Zn$_{6}$S$_{5}$Se (10$\bar{1}$0) surface in P31m, thickness t = 17.2 Å by DFT-HSE06 → surface EA 3.28 eV
Ni$_{4}$Ti$_{3}$Sb$_{4}$ (101) surface in I$\bar{4}$2m, outermost layer a half-occupied layer of Sb, subsurface Ni, from the bulk band edges by DFT-r2SCAN → surface EA 3.98 eV
K2NiF4-type MgRb$_{2}$F$_{4}$ (001) surface in I4/mmm, outermost layer RbF, subsurface MgF$_{2}$, from the bulk band edges by DFT-HSE06 → surface EA -1.10 eV
Ga$_{4}$N$_{3}$P (11$\bar{2}$0) surface in R3m, thickness t = 6.7 Å by DFT-HSE06 → surface EA 3.81 eV
PbZrO3 in Pbam, (001) surface, ending in O over O and 2 Zr, from the bulk band edges by DFT-HSE06 → surface EA 1.84 eV
zinc telluride (100) surface in P4$_{2}$/mnm, thickness t = 11.1 Å by DFT-HSE06 → surface EA 3.28 eV; vs experiment: ZnTe (F-43m): surface electron affinity 3.53 eV
W2Se3Te in Pm, sheet, 1 layer by SOGGA (remark: doubtful) → surface EA 4.91 eV
BeAg$_{2}$SiS$_{4}$ (001) surface in I$\bar{4}$, outermost layer a half-occupied layer of AgBe, subsurface 2 S, from the bulk band edges by DFT-HSE06 → surface EA 3.55 eV
copper aluminum sulfide (112) surface in P$\bar{4}$m2, outermost layer CuAlS$_{2}$, subsurface CuAlS$_{2}$, from the bulk band edges by DFT-r2SCAN → surface EA 3.52 eV
RbB5O6(OH)4·2H2O in Aea2, (100) surface, ending in H over O, O (out of O2H), OH (out of O2H), B, B and O, from the bulk band edges by r2SCAN+rVV10 → surface EA 1.50 eV
Sb6SeTe8 in C2/m, sheet, 1 layer by r2SCAN+D3(BJ) → surface EA 4.24 eV
Al$_{3}$LaCaO$_{7}$ (100) surface in P2$_{1}$, outermost layer a half-occupied layer of La, subsurface Ca, from the bulk band edges by DFT-r2SCAN → surface EA -1.49 eV
GaCrSnO6 in P42nm, (101) surface, ending in O over Cr, from the bulk band edges by DFT-HSE06 → surface EA 6.75 eV
MnTlSbI$_{6}$ (11$\bar{2}$0) surface in P312, thickness t = 3.8 Å by DFT-r2SCAN → surface EA 4.28 eV
ordered NiSe$_{0.5}$S$_{1.5}$, freestanding sheet by DFT (LDA) → EA 5.08 eV
Ti$_{5}$La$_{4}$Si$_{4}$O$_{22}$ (010) surface in C2/m, outermost layer a half-occupied layer of Ti$_{2}$O$_{12}$, subsurface La$_{4}$Ti$_{3}$Si$_{4}$O$_{10}$, from the bulk band edges by r2SCAN+U → surface EA 3.55 eV
C4H14CdCl4N2 in P21/c, (001) surface, ending in H (out of HCl) over Cl (out of HCl) and H, from the bulk band edges by r2SCAN+rVV10 → surface EA 3.01 eV
SnCdCu$_{2}$Te$_{3}$S (11$\bar{1}$) surface in Cm, outermost layer a half-occupied layer of Cd, subsurface S, from the bulk band edges by DFT-HSE06 → surface EA 4.87 eV
RuInBa$_{2}$O$_{6}$ (100) surface in Fm$\bar{3}$m, outermost layer O, subsurface 2 Ba, from the bulk band edges by DFT-HSE06 → surface EA 1.74 eV
Ag2CuPSe4 in I-4, (001) surface, ending in Cu (out of AgCu) over 2 Se, from the bulk band edges by DFT-r2SCAN → surface EA 4.52 eV
antimony tritelluride (20$\bar{1}$) surface in C2/m, outermost layer Te, subsurface Sb, from the bulk band edges by DFT-HSE06 → surface EA 4.16 eV
scheelite-type strontium molybdate(VI) in I4$_{1}$/a, (101) slab, outermost layer O, subsurface O, Mo and O, from the bulk band edges by DFT-HSE06 → surface EA 4.72 eV
PdGdKO$_{3}$ (001) surface in C2/m, outermost layer K, subsurface O, from the bulk band edges by DFT-r2SCAN → surface EA 1.38 eV
Mn$_{2}$BaP$_{2}$ (101) surface in I4/mmm, outermost layer a half-occupied layer of Ba, subsurface Mn, from the bulk band edges by DFT-HSE06 → surface EA 1.59 eV
CoMgSrF$_{6}$ (10$\bar{1}$0) surface in P$\bar{3}$1c, outermost layer Co (out of MgCo), subsurface a half-occupied layer of F, a half-occupied layer of F, Mg (out of MgCo) and Sr$_{2}$F$_{4}$, from the bulk band edges by r2SCAN+U → surface EA 2.03 eV
α-zinc metaphosphate (100) surface, outermost layer 2 O, subsurface P and O, from the bulk band edges by DFT-r2SCAN → surface EA 5.23 eV
Y$_{3}$SbO$_{7}$ (011) surface in Cmcm, outermost layer O, subsurface 2 O, from the bulk band edges by DFT-HSE06 → surface EA 2.28 eV
ordered Mg$_{0.75}$Zn$_{0.25}$Se (110) surface in P$\bar{4}$3m, outermost layer MgZnSe$_{2}$, subsurface Mg$_{2}$Se$_{2}$, from the bulk band edges by r2SCAN+rVV10 → surface EA 3.79 eV
silver(I) bromide, slab model of the (110) surface, thickness ~14 Å, Rb replacing the outermost Ag atoms by DFT-PBEsol → EA 1.13 eV
Mg2CdO3 in P-3m1, (10-12) surface, ending in Mg2CdO3 over Mg2CdO3, from the bulk band edges by DFT-HSE06 → surface EA 2.19 eV
VCrRbCl$_{6}$ (11$\bar{2}$0) surface in P312, thickness t = 12.4 Å by DFT (LDA) → surface EA 4.85 eV
Sr$_{3}$Si$_{2}$As$_{4}$ (11$\bar{1}$) surface in C2/c, outermost layer SrAs, subsurface Sr, from the bulk band edges by DFT-HSE06 → surface EA 1.41 eV